{"formula": "PbBiO2Cl", "sg": "#123", "xc": "r2SCAN", "remark": "without LO-TO splitting", "highest Γ-point phonon frequency [cm⁻¹]": 506}
{"formula": "Cs2TlGaF6", "sg": "#225", "xc": "r2SCAN", "remark": "without LO-TO splitting", "highest Γ-point phonon frequency [cm⁻¹]": 525}
{"formula": "TiNbMoAl", "sg": "#216", "xc": "SevenNet-0 (machine-learned potential)", "remark": "without LO-TO splitting", "highest Γ-point phonon frequency [cm⁻¹]": 228}
{"formula": "CoCuAl3", "sg": "#156", "xc": "EAM (force field)", "remark": "without LO-TO splitting", "highest Γ-point phonon frequency [cm⁻¹]": 319}
{"formula": "BaCd2P2", "sg": "#164", "xc": "PBEsol", "remark": "without LO-TO splitting", "highest Γ-point phonon frequency [cm⁻¹]": 258, "expt.": "highest zone-centre phonon = 262 cm⁻¹ (powder, Raman)"}
{"formula": "TiAgAl2", "sg": "#119", "xc": "PET-OMat-S (machine-learned potential)", "remark": "without LO-TO splitting", "highest Γ-point phonon frequency [cm⁻¹]": 302}
{"formula": "wurtzite CdS", "xc": "PBEsol", "remark": "without LO-TO splitting", "highest Γ-point phonon frequency [cm⁻¹]": 296, "expt.": "CdS (F-43m): highest zone-centre phonon = 246 cm⁻¹ (film, 4.1 nm, 100 K, in situ resonant Raman)"}
{"formula": "Na2SrTa2O7", "sg": "#139", "xc": "r2SCAN", "remark": "without LO-TO splitting", "highest Γ-point phonon frequency [cm⁻¹]": 852}
{"formula": "hcp Lu", "xc": "PBE", "remark": "without LO-TO splitting", "highest Γ-point phonon frequency [cm⁻¹]": 121}
{"formula": "anatase HfO2", "xc": "PBEsol", "remark": "without LO-TO splitting", "highest Γ-point phonon frequency [cm⁻¹]": 656, "expt.": "HfO2 (P21/c): highest zone-centre phonon = 773 cm⁻¹ (Raman scattering)"}
{"formula": "Bi2GeTe4", "sg": "#164", "xc": "r²SCAN+rVV10", "remark": "without LO-TO splitting", "highest Γ-point phonon frequency [cm⁻¹]": 155, "expt.": "Bi2GeTe4 (R-3m): highest zone-centre phonon = 152 cm⁻¹ (single crystal, 300 K, Raman scattering)"}
{"formula": "rock-salt LaTe", "case": "biaxially strained by -4.5% in the (111) plane", "xc": "PBEsol", "remark": "without LO-TO splitting", "highest Γ-point phonon frequency [cm⁻¹]": 167}